Calculated properties

TiCu2P (titanium copper phosphide) [Cmcm, no. 63] by DFT-r2SCAN → room-temperature resistivity 30.5 micro-ohm cm
HfZrN2 (hafnium zirconium nitride) [R3m, no. 160] by PET-OMat-S (machine-learned potential) → lowest zone-centre optic mode frequency (negative when imaginary) 109.6 cm^-1
beryllium molybdate [F-43m, no. 216] by PET-OMat-S (machine-learned potential) → lowest zone-centre optic mode frequency (negative when imaginary) 58.12 cm^-1
CrIrO4 (chromium iridium oxide) [P-421m, no. 113] by DFT-PBE → shear modulus G 108 GPa, Young's modulus (Y) 282 GPa
CuMgVO4 [Cmcm] by DFT-r2SCAN → V/N 11.0 Å³/atom
Nb2WAu2 intermetallic [P4/nmm, no. 129] by DFT-r2SCAN → shear modulus G 60 GPa, Young's modulus (Y) 164 GPa
ScReAl intermetallic [Imma, no. 74] by DFT-PBEsol → net spin moment 0.00 Bohr magnetons per atom
Ag2Nb4O11 (silver niobium oxide) [Cmm2, no. 35] by GW (G₀W₀@r2SCAN) → calculated energy gap 3.17 eV [experiment: Ag2Nb4O11 (R3c): band gap = 3.1 eV]
boron nitride [P-6m2, no. 187], -1% biaxial strain in the (0001) plane by DFT (LDA) → V/N 8.5 Å³/atom [experiment: unstrained BN (F-43m): volume = 5.91 Å³/atom (diffraction)]
thorium hexaboride [Pm-3m, no. 221] by DFT-r2SCAN → ΔE_f -0.53 eV per atom [experiment: formation enthalpy = -66 kcal/mol, or -0.409 eV/atom (cubic, D2_1 type, 298 K)]
TlCuSe (thallium copper selenide) [P4/nmm, no. 129] by DFT-HSE06 → calculated lowest direct bandgap 1.49 eV
RuIr [P-3m1] by WC → density of electronic states g(E) within roughly 0.2 eV on either side of the Fermi level 0.849 states/eV per atom, mean magnitude of the group velocity on the Fermi surface 5.392 10⁵ m/s
Heusler Cu2InTi [Fm-3m, no. 225] by DFT-PBEsol → V/N 14.6 Å³/atom [experiment: volume = 15.05 Å³/atom (diffraction)]
TmAgH (thulium silver hydride) [P4/mmm, no. 123] by DFT-r2SCAN → ρ 10.08 g/cm^3, electronic DOS g(E_F) 0.38 per eV per atom
Ba2MgCdGe2 (barium magnesium cadmium germanide) [Pmc21, no. 26] by DFT-PBE → ρ 5.35 g/cm^3, E_compound − E_competing phases 26 meV atom⁻¹, cohesive energy per atom 2.74 eV per atom, electronic DOS g(E_F) 0.05 per eV per atom
3R-WS2 [R3m], sheet, 2 layers by DFT (LDA) (remark: doubtful) → surface ionization potential (IP) 5.51 eV [experiment: WS2 (R3m): surface ionisation energy = 5.74 eV (film, 1 layer)]
GeMgO6Si2 [R3, no. 146], nanosheet, 1 layer by rev-vdW-DF2 → cleaving energy 0.28 J/m²
Y3PaC2H4 [P-3m1] by r2SCAN, from the elastic constants → polycrystalline P-wave velocity V_P 5.81 km s⁻¹, v_t (polycrystal) 3.38 km s⁻¹, Θ_D (elastic) 466 K
KErO2 (potassium erbium oxide) [R-3m, no. 166] by DFT-r2SCAN (remark: 4f moments left out) → net spin moment 0.00 Bohr magnetons per atom
alpha-cristobalite SiO2 [P41212] by SevenNet-l3i5 (machine-learned potential) → E − E(Ama2) 1.59 meV atom⁻¹
Lu2SnSe4 (lutetium tin selenide) [Fd-3m, no. 227] by r2SCAN+rVV10 → ρ 6.34 g/cm^3, cohesive energy per atom 4.89 eV per atom
γ-cuprous chloride by DFT (LDA) → electron band mass 0.20 m_0 [experiment: electron mass = 0.43 m_e]
NbBeB (niobium beryllium boride) [P-6m2, no. 187] by DFT-r2SCAN → calculated energy gap 0.00 eV
Eu2InTaO6 (europium indium tantalum oxide) [P21/c, no. 14] by DFT-r2SCAN → ρ 8.68 g/cm^3, cohesive energy per atom 6.12 eV per atom